With r2SCAN+rVV10, we obtain for a disordered solid solution of Ge0.233In0.767Te (Fm-3m, #225) a mean nearest neighbour distances (Ge–Te) of 3.02 Å and a mean nearest neighbour distances (In–Te) of 3.09 Å.
Experimentally, BaGa2GeSe6 (R3) has a band gap of 2.38 eV. With HSE06, we obtain for BGGSe (BaGa2GeSe6) (P1, #1) a calculated band gap of 2.88 eV.
With r2SCAN+U, we obtain for lanthanum neptunium oxide (LaNp4O12) (P-1, #2) a net magnetic moment of 0.00 μB per atom.
Calculations on a trigonal AlPO4 (10-10)/cubic C (110) stack, fit 2 with r2SCAN+rVV10 yield a shortest distance across of 1.46 Å.
Calculations on Sr3Ni3Ga8 (Immm) with r2SCAN yield a plasma frequency of 3.32 eV, a rms Fermi velocity of 5.43 ×10⁵ m/s, a resistivity times mean free path of 25.6 ×10⁻¹⁶ Ω m², a lowest plasma frequency of 2.98 eV, a highest plasma frequency of 3.81 eV and a resistivity times mean free path along best axis of 18.1 ×10⁻¹⁶ Ω m².
With r2SCAN, we obtain for Pd21Sn2P6 (Fm-3m) a states at the Fermi level per eV per atom of its element (Pd 4d) of 0.15, a states at the Fermi level per eV per atom of its element (Sn 5s) of 0.033, a states at the Fermi level per eV per atom of its element (Sn 5p) of 0.32 and a states at the Fermi level per eV per atom of its element (P 3p) of 0.19.
With r2SCAN50, we obtain for Cd6Te4SSe (Cm) a calculated band gap of 3.78 eV.
Calculations on CaCuAu11 (C2/m) with r2SCAN yield a states at Fermi level with spin-orbit coupling of 0.27 per eV per atom.